First-principles data

PBEsol predicts that As₃AlN₃Sb in Cm, no. 8 has a lowest optical phonon at the zone centre (negative if imaginary) of -186.0 cm⁻¹.
r2SCAN+U predicts that Mo₂O₁₃P₃ in C2/c, no. 15 has a magnetisation of 0.041 T.
r2SCAN+U predicts that ZnNiGeO4 in P4122 has a shear modulus of 82.9 GPa, a Young's modulus of 218 GPa, a Poisson ratio of 0.31, a density of 6.06 g/cm³, a hydrostatic bulk modulus of 193 GPa and a universal anisotropy index of 0.59.
r2SCAN+rVV10 gives BiY₆Sb₃Te₂ in C2/m, no. 12 a width of hyperbolic range of 0.00 eV and a mean interband ε2 from 800 to 2500 nm of 2.1.
r2SCAN predicts that IrV₃Hf₂ in R-3m, no. 166 has a reflectance (450 nm) of 57 %, a reflectance (550 nm) of 64 %, a reflectance (633 nm) of 67 % and a reflectance (650 nm) of 67 %.
r2SCAN+D3(BJ) gives indium(III) sulfide (In₂S₃) in Pnma, no. 62 a volume of 25 Å³ per atom. In the lab, In2S3 (R-3c) shows a volume of 21.83 Å³/atom (diffraction).
r2SCAN gives Ca₄LiB₃N₆ in Im-3m, no. 229 a field gradient Vzz (Li) of 0.00 ×10²¹ V/m², a field gradient Vzz (Ca) of -3.91 ×10²¹ V/m², a field gradient's asymmetry (Ca) of 0.00, a quadrupole coupling size (Ca) of 3.86 MHz, a highest NQR line (Ca) of 0.826 MHz and a field gradient Vzz (B) of -3.58 ×10²¹ V/m².
r2SCAN with HSE06 band edges gives Sc vacancy in Ba3Sc4O9 in R-3m (site 6c at 0 0 0.28) (remark: further charges may be stable) a zero phonon line (electron capture at charge +1) of 3.53 eV, a relaxation energy (electron capture at charge +1) of 3.04 eV, a mean phonon energy (electron capture at charge +1) of 44 meV, a lower bound on the Huang Rhys factor (electron capture at charge +1) of 68.7 and a classical barrier to nonradiative capture (electron capture at charge +1) of 0.02 eV.